First-principles data

| crystal | space group | system | method | remark | result | experimental value |
|---|---|---|---|---|---|---|
| Mn2As2O7 | P21/c | - | DFT (r2SCAN) | - | volumetric mass density 4.58 g cm⁻³; formation energy with respect to competing phases 65 meV/atom; E_coh per atom 4.52 eV per atom | - |
| Er2Co2Al | Immm | - | DFT (r2SCAN) | - | elastic stiffness C11 145 GPa; elastic stiffness C12 74.5 GPa; elastic stiffness C13 79.9 GPa; elastic stiffness C22 172 GPa; elastic stiffness C23 51.7 GPa; elastic stiffness C33 109 GPa | - |
| Rb2CoF6 | Fm-3m | -3.6% uniaxial strain along [001], other dimensions held | DFT (r2SCAN) | - | maximum local spin moment 3.463 Bohr magnetons; energy difference ΔE with respect to the unstrained lattice 2.264 meV/atom; uniaxial normal stress (compression negative) -1.221 GPa | - |
| Sr3Ga3N5 | P-1 | p-type conduction | r2SCAN + spin-orbit coupling | - | thermopower at 900 K for a doping level of 1e+18 cm⁻³ 755 μV K⁻¹; thermopower at 900 K for a doping level of 1e+19 cm⁻³ 557 μV K⁻¹; thermopower at 900 K for a doping level of 1e+20 cm⁻³ 360 μV K⁻¹; thermopower at 900 K for a doping level of 1e+21 cm⁻³ 172 μV K⁻¹ | - |
| ZrIrSn | P-62c | no spin | DFT (r2SCAN) | - | atomic volume 19.2 Å3/atom | ZrIrSn (P-62m): volume 18.88 Å³/atom (diffraction) |
| amorphous As28Ge26Se28Te18 | - | - | r2SCAN+rVV10 | a learned potential made the glass | specific mass 4.84 g cm⁻³ | - |
| geikielite (magnesium titanate) | - | (01-12)-oriented surface, O termination above O and MgTi | DFT (r2SCAN) | - | outward displacement of the outermost O atoms relative to the slab centre -0.05 Å | - |
| Ru(NH3)4(HSO3)2 | P21/c | - | r2SCAN+rVV10 | - | electron effective mass along b 0.52 m_0; m_e* (8° from [100]) 0.61 m_0; m_e* (8° from c*) 0.73 m_0 | - |
| Cd2Zn3S2Te3 | Cm | - | DFT (r2SCAN) | - | unit-cell parameter a 7.357 Å; unit-cell parameter b 4.253 Å; c lattice constant 17.61 Å; volumetric mass density 5.283 g cm⁻³; ⟨d_NN⟩ 2.549 Å; mean S–neighbor distance (4 nearest neighbors) 2.524 Å | - |
| Sn2Sb2Se5 | P-3m1 | - | r2SCAN shifted to the HSE06 gap + spin-orbit coupling | - | ordinary refractive index at 589 nm 4.80; real part of the refractive index for E ∥ c at 589 nm 6.01 | - |
| Nd2Zn2Ga3 | Cmcm | - | DFT (r2SCAN) | - | atomic volume 21.1 Å3/atom | - |
| Ca6N2Se3 | R-3c | - | DFT (r2SCAN) | - | hydrostatic pressure coefficient of the energy gap 53.4 meV/GPa; theoretical derivative of the band gap with respect to ln V -3.01 eV; theoretical V(∂E_g^dir/∂V) -3.01 eV; bulk modulus −V(∂P/∂V) 56.4 GPa | - |
| Cu2CdGeSe3S | Cm | - | r2SCAN + spin-orbit coupling | The undoped crystal's own electrons and holes change the coefficient by 10 μV/K or more up to 10¹⁹ per cm³ at 600 K and up to 10²⁰ at 900 K, and the second set's often at heavier doping and lower temperature too. Those values, of which some even have their sign reversed, hang on the gap, and on giving electrons and holes the same relaxation time. r2SCAN usually makes a gap too narrow. HSE06 gives these bands a gap of 0.97 eV | Seebeck coefficient at zero doping and T = 300 K -366 μV K⁻¹; Seebeck coefficient at zero doping and T = 600 K -171 μV K⁻¹; Seebeck coefficient at zero doping and T = 900 K -116 μV K⁻¹ | - |
| P63mc ZnO(11-20) on R-3m Ba3V2O8(0001) | - | - | r2SCAN+rVV10 with HSE06 band edges | - | E_v(ZnO) - E_v(Ba3V2O8) 0.889 eV; E_c(ZnO) - E_c(Ba3V2O8) -1.93 eV | - |
| Sr2Ni3(10-10) slab | P-3m1 | 7.0 Å film | TM | - | N(E) within ~0.2 eV of E_F 1.029 states/eV per atom; degree of spin polarisation around E_F -43.90 %; maximum local spin moment 0.528 Bohr magnetons | - |
| AuI5 | C2/c | - | r2SCAN+rVV10 | - | E_coh per atom 1.87 eV per atom; volumetric mass density 5.91 g cm⁻³; ΔH_f (incl. SOC) -0.025 eV per atom | - |
| cadmium selenide (0001)/Sc3Si5 interface | - | - | DFT (r2SCAN) | - | interfacial energy per unit area (γ_int) -0.69 J m-2 | - |
| Sc2ZrN3 | Immm | - | DFT (r2SCAN) | - | light transmittance τ_v of a 10 nm layer 94 %; hyperbolic bandwidth 0.00 eV; avg. Im ε_inter for λ from 800 to 2500 nm 0.80 | - |
| aragonite-type lanthanum borate | - | at 300 K | DFT (r2SCAN) | - | a-axis lattice thermal conductivity 4.1 W/(m K); lattice thermal conductivity along [010] 4.1 W/(m K); κ_L,c 4.1 W/(m K) | - |
| Hf3ZrO8 | P1 | - | DFT (r2SCAN) | - | bulk modulus −V(∂P/∂V) 218 GPa | - |
| RaMn2P2 | I4/mmm | - | DFT (r2SCAN) | - | effective hole mass parallel to the ab plane 1.2 m_0; effective hole mass along the crystallographic c axis 0.96 m_0 | - |
| Au5As | Amm2 | - | DFT (r2SCAN) | - | unscreened intraband plasma energy 5.70 eV; lowest principal unscreened plasma frequency 5.29 eV; lowest bulk plasmon energy 10.83 eV; quasi-static Q_LSPR (−ε_1/ε_2) at 633 nm 0.86; solar absorptance at zero transmittance 30 %; light transmittance τ_v of a 10 nm layer 25 % | - |
| GeSnO4 | Pmmm | - | DFT-PBEsol | - | lowest zone-centre optic mode frequency (negative when imaginary) 89.79 1/cm; mean κ_lat (T = 300 K) 14.39 W/(m K); mean phonon thermal conductivity κ_ph at 300 K, excluding phonon-isotope scattering 14.78 W/(m K) | - |
| Hf2ZrO6 | P42/mnm | - | a learned potential, quasi-harmonic to first order, on a structure that the potential relaxed and DFT didn't | - | average linear thermal expansion coefficient at 300 K (machine-learning potential) 2.4 ppm/K; linear thermal expansivity α averaged over 300–1000 K with a machine-learned force field 3.4 ppm/K; average Grüneisen parameter at 300 K from a machine-learning potential 0.62; thermal pressure coefficient αK_T at 300 K (MLIP) 1.56 MPa/K; lattice thermal expansion coefficient (1/a)(da/dT) at 300 K with an ML potential 1.1 ppm/K; linear thermal expansion coefficient along the b axis at 300 K from a machine-learned potential 1.1 ppm/K | - |
| CoGa2 | Fm-3m | - | hybrid DFT (HSE06) | - | N(E) within ~0.4 eV of E_F 0.437 states/eV per atom | - |
| Mg6GeO8 | Fm-3m | - | DFT (r2SCAN) | - | theoretical bandgap energy 5.09 eV | - |
| Sn5TeS4 | C2/m | - | r2SCAN + spin-orbit coupling | The undoped crystal's own electrons and holes change the coefficient by 10 μV/K or more up to 10¹⁹ per cm³ at 300 K, up to 10¹⁹ at 600 K and up to 10²⁰ at 900 K, and the second set's often at heavier doping and lower temperature too. Those values hang on the gap, and on giving electrons and holes the same relaxation time. r2SCAN can close a real gap. HSE06 gives these bands no gap | n_i at 300 K 2.5e+18 per cm³; n_i at 600 K 1.2e+19 per cm³; n_i at 900 K 3.1e+19 per cm³ | - |
| LiGdSe2 | I41/amd | - | DFT (r2SCAN) | - | energy separation to the next valence band of the same spin 0.00 eV | - |
| FeCuAl2 | P4/mmm | - | DFT (r2SCAN) | The state that began with all its spins parallel has moments of quite other sizes, and lies 88 meV per spin above this order in r2SCAN, which is far less than in the model. So its spins don't follow the model, and none of these values can be relied on | Néel transition temperature 665 K; T_MFA 1020 K; T_CW -1190 K; magnon bandwidth W 562 meV; min. magnon speed 140 km/s | - |
| lithium zinc nitride (110) on top of cubic hafnium oxide (110) | - | - | r2SCAN+rVV10 | - | separation work 3.01 J m-2; shortest nearest-neighbour distance across the interface 1.84 Å; interface dipole 0.00137 eV | - |
| Li2CrVO4 | P2/m | - | r2SCAN+U | - | magnetic moment on the chromium atom 2.41 Bohr magnetons; magnetic moment on the vanadium atom -1.49 Bohr magnetons | - |
| Co2FeAl(100) on top of copper(100) | - | - | r2SCAN+rVV10 | - | separation work 3.24 J m-2; shortest nearest-neighbour distance across the interface 2.32 Å; V_CPD -0.383 eV | - |